Y₆Nb₃C₈ (space group P3̄1m) by r2SCAN → compression modulus 160 GPa
gamma-Ti₃O₅ (space group C2/c) by r2SCAN+U → compression modulus 191 GPa
HfMn6Sn6 (space group P6/mmm) by r2SCAN → compression modulus 66 GPa
LiAg₂F₆ (space group C2/c) by r2SCAN → compression modulus 53 GPa
La2Rh2Al (space group Immm) by r2SCAN → compression modulus 90 GPa
alpha-PbO2-type GeO2 (space group Pbcn) by r2SCAN → compression modulus 263 GPa; vs experiment: bulk modulus = 256 GPa (powder, diamond-anvil X-ray diffraction)
SnSiGe4N8 (space group Pm) by PBEsol → compression modulus 139 GPa
Rh₉Ir₂Zn (space group P4/mmm) by r2SCAN → compression modulus 277 GPa